{"formula": "BaTiO3 (P4mm, powder, 291 K): Enthalpy absorbed on heating through the orthorhombic to tetragonal ferroelectric transition of Pb-free BaTiO3, the x = 0 reference for Ba1-xPbxTiO3", "source": "experimental", "value [J/mol]": 163}
{"formula": "CdS (F-43m, powder): Enthalpy of the zinc-blende to wurtzite transition (wurtzite minus zinc blende) in Cd1-xZnxS with all Cd replaced by Zn (x = 1, ZnS), up from 550 J/mol at x = 0, from measured ZnS-CdS phase boundaries fitted with a regular solution model; uncertainty 100 J/mol", "source": "experimental", "value [J/mol]": 1700}